Calculated properties

Calculations on AcHS in P63/mmc (at 300 K) with r2SCAN meta-GGA yield a grain-interior phonon thermal conductivity parallel to a at 100 nm grain size of 5.8 W m-1 K-1, a lattice thermal conductivity κ_L of an individual 100 nm crystallite along the b axis of 5.8 W m-1 K-1 and a single-grain lattice thermal conductivity κ_l (c axis, 100 nm grain) of 4.1 W m-1 K-1.

With r2SCAN meta-GGA, we obtain for MoRuRhPt in Pmmm a modulus of rigidity (G) of 168 GPa, a modulus of elasticity of 425 GPa, a Poisson's ratio σ of 0.27, a ρ of 14.3 g/cm^3, a bulk modulus of 305 GPa and an A_U of 0.29.

Calculations on Pb4O2(SO4)(OH)2 in P-1 with r²SCAN+rVV10 yield an E_above_hull of 0.0 meV atom⁻¹, a cohesive energy of 4.26 eV atom⁻¹, a ρ of 7.23 g/cm^3 and a ΔH_f (incl. SOC) of -1.327 eV atom⁻¹. When it is measured, the density is 7.065 g/cm³ (kennygayite, triclinic, calculated from X-ray cell).

With r2SCAN meta-GGA, we obtain for TaRu5Si4 in P4/mmm (-0.75% biaxial strain in the (110) plane) a computed band gap of 0.00 eV.

With HSE06+SOC, we obtain for electrons in the conduction band of Ba3Sc2O6 in I4/mmm a 900 K Seebeck coefficient when doped to 1e+18 carriers per cubic centimeter of -634 μV K⁻¹, a 900 K Seebeck coefficient when doped to 1e+19 carriers per cubic centimeter of -435 μV K⁻¹, a 900 K Seebeck coefficient when doped to 1e+20 carriers per cubic centimeter of -237 μV K⁻¹ and a 900 K Seebeck coefficient when doped to 1e+21 carriers per cubic centimeter of -59 μV K⁻¹.

Calculations on Ca5InAl2 in I4/mcm with r2SCAN meta-GGA (remark: metallic, and in good metals electrons carry most of the heat) yield a B/G of 1.63, a longitudinal sound velocity of 4.77 km s⁻¹, a shear-wave speed c_s of 2.77 km s⁻¹, a mean sound velocity v_m of 3.08 km s⁻¹, a Debye temperature (Θ_D) of 289 K and an amorphous limit of the lattice thermal conductivity of 0.57 W m-1 K-1.

With r²SCAN+rVV10, we obtain for BiB3O6 in C2 a bulk modulus of 55 GPa. In experiments on BiB3O6 (C2), the bulk modulus is 38 GPa (high-pressure powder XRD).

With GFN1-xTB (tight binding), we obtain for SnGe in Pmna (+1% uniaxial strain along [010]) (remark: without LO-TO splitting) a highest Γ-point phonon frequency of 223 1/cm.